First-principles data

1. La2YAl (P4mm): r2SCAN meta-GGA mean Bader charge (La) 0.29 e, mean Bader charge (Y) 0.95 e, mean Bader charge (Al) -1.54 e
2. GaS (R3m), +3% biaxial strain in the (0001) plane: MVS calculated smallest direct gap 2.195 eV; vs experimental value: unstrained GaS (P63/mmc): smallest direct gap 2.92 eV (modulated reflectance at room temperature)
3. Hg3Ta4O12 (R3m): HSE06 hybrid DFT calculated band gap 2.6 eV
4. Zr3Se2 (I4/mmm), at 4.5 GPa: HSE06+D3(BJ) density of states within about 0.2 eV of the Fermi level 0.307 states/eV per atom
5. K₃BS₃ (P2₁/c): r2SCAN+rVV10 electron mass (along b) 2.0 m_e, electron mass (at 12° from [101]) 3.1 m_e, electron mass (at 2° from [10−1]) 11 m_e
6. HgMgSe₂ (I4̄2d), (1 1 0) facet: r2SCAN+rVV10 surface ionization energy 6.1 eV
7. TbPt2Sn (P63/mmc), (10-10) surface, ending in half a plane of Sn over TbPt2: r2SCAN meta-GGA tensile surface stress averaged over directions 1.4 N/m
8. I4/mcm Ba3TiS5(001) on I-42d MgGeAs2(001): r2SCAN+rVV10 work of separation 0.84 J/m², shortest distance across 2.31 Å, interface dipole -0.52 eV
9. Rh₁₂Ce₄Si (Im3̄m): r2SCAN meta-GGA shear modulus 36.4 GPa, Young's modulus 103 GPa, Poisson ratio 0.41, density 10.8 g/cm³, hydrostatic bulk modulus 184 GPa, universal anisotropy index 0.29
10. AlZnNiSc (F4̄3m): r2SCAN meta-GGA states at the Fermi level per eV per atom of its element (Sc 3d) 0.69, states at the Fermi level per eV per atom of its element (Ni 3d) 0.52, states at the Fermi level per eV per atom of its element (Zn 3d) 0.018, states at the Fermi level per eV per atom of its element (Al 3p) 0.32
11. TaCu₂AgSe₄ (P4̄2m), F on the Se site, in the growth that favours it most: r2SCAN+rVV10 with HSE06 band edges formation energy with Fermi level in mid gap 2.58 eV
12. GaInTe₂ (I222): PET-MAD-S 1.6 (machine-learned potential) formation energy -0.3 eV/atom
13. CaAu10In (Pmmm): r2SCAN meta-GGA plasma frequency 4.72 eV, rms Fermi velocity 7.30 ×10⁵ m/s, resistivity times mean free path 17.8 ×10⁻¹⁶ Ω m², lowest plasma frequency 3.86 eV, highest plasma frequency 5.82 eV, resistivity times mean free path along best axis 13.6 ×10⁻¹⁶ Ω m²
14. GaGeV₈S₁₆ (P4̄m2): r2SCAN meta-GGA bulk over shear modulus 1.49, longitudinal sound speed 5.96 km/s, transverse sound speed 3.55 km/s, mean sound speed 3.93 km/s, Debye temperature 448 K, minimum lattice thermal conductivity 1.1 W/(m K)
15. MnCuTl₂Br₅ (Cmc2₁): r2SCAN+U+rVV10 electrons per atom (filled shells, Tl 6s) 1.9, band centre from the valence band top (filled shells, Tl 6s) -4.74 eV, electrons per atom (filled shells, Tl 6p) 0.9, electrons per atom (filled shells, Cu 3d) 9.9, band centre from the valence band top (filled shells, Cu 3d) -0.85 eV, electrons per atom (filled shells, Mn 3d) 5.2
16. PdZrLi (P4/nmm): r2SCAN meta-GGA absorption of a small sphere in water (400 to 700 nm) 16 μm²/μm³, absorption of a small sphere in water (700 to 1350 nm) 5.5 μm²/μm³
17. Fe3Ir (P4/mmm): r2SCAN meta-GGA formation energy -0.1 eV/atom
18. V12CuGe3 (Pmmm): DFT (PBEsol) density 7.18 g/cm³, energy above competing phases 28 meV/atom, states at Fermi level 1.66 per eV per atom
19. MgTiCu2 (Fm-3m): r2SCAN meta-GGA volume 14 Å³/atom
20. Mg2Ni3In (P63/mmc): r2SCAN meta-GGA interband ε2 (3 eV) 12, interband ε2 (5 eV) 5.5
21. P4/mmm TiAl (101) contact to Fdd2 PtF₄ (100): r2SCAN+rVV10 with HSE06 band edges (remark: this method failed a lab check: a barrier's change between two metals on one substrate) electron barrier 1.71 eV, hole barrier 1.59 eV
22. BaIr2Si2 (P21/c), dilute Zn solute: r2SCAN meta-GGA (remark: it replaces Si) heat of solution at saturation 0.15 eV, change of volume 4.1 Å³ per solute atom
23. 2H-GeSi, free holes: r2SCAN + SOC (remark: The undoped crystal's own electrons and holes change the coefficient by 10 μV/K or more up to 10¹⁸ per cm³ at 600 K and up to 10¹⁹ at 900 K, and the second set's often at heavier doping and lower temperature too. Those values, of which some even have their sign reversed, hang on the gap, and on giving electrons and holes the same relaxation time. r2SCAN usually makes a gap too narrow. HSE06 gives these bands a gap of 0.91 eV) highest power factor over relaxation time (300 K) 4.0 ×10¹⁰ W/(m K² s), highest power factor over relaxation time (600 K) 13 ×10¹⁰ W/(m K² s), highest power factor over relaxation time (900 K) 28 ×10¹⁰ W/(m K² s)
24. Mo₂MgBa₃O₉ (C2): r2SCAN+U and HSE06 strongest infrared line 272 cm-1, strongest infrared line's intensity 1812 km/mol, total infrared intensity 17609 km/mol, highest polar longitudinal frequency 777 cm-1
25. In2Ga2N3As (P3m1): r2SCAN+D4 volume 16 Å³/atom
26. HfLaGe₃ (P6₃/mmc): r2SCAN meta-GGA unscreened plasma energy of free electrons 3.21 eV, least unscreened plasma energy over polarisations 3.11 eV, lowest plasmon 15.45 eV, sunlight absorbed by an opaque piece 46 %, daylight through a 10 nm film 21 %, width of hyperbolic range 0.00 eV
27. Sb (Cmce): r2SCAN+rVV10 volume 32 Å³/atom; vs experimental value: Sb (R-3m): volume 30.14 Å³/atom (diffraction)
28. NiAgO₂ (C2/m), (1 0 0) facet, 15.6 Å film: r2SCAN+rVV10 surface electron affinity 5.3 eV
29. Co₄ZnSe₈ (F4̄3m): r2SCAN meta-GGA unscreened plasma energy of free electrons 2.28 eV, lowest plasmon 20.62 eV, sunlight absorbed by an opaque piece 56 %, daylight through a 10 nm film 35 %, mean interband ε2 from 800 to 2500 nm 20
30. Nb₃ScO₆ (R3̄c): HSE06 hybrid DFT calculated band gap 1.9 eV
31. Zr2ZnIn (Pmmm): PET-OMAD-S (machine-learned potential) lowest optical phonon at the zone centre (negative if imaginary) 106.5 cm⁻¹
32. Ta₂Ca₄O₉ (P3̄c1), at 600 K: r2SCAN meta-GGA lattice thermal conductivity within one 100 nm grain (a) 2.3 W/(m K), lattice thermal conductivity within one 100 nm grain (b) 2.3 W/(m K), lattice thermal conductivity within one 100 nm grain (c) 2.1 W/(m K)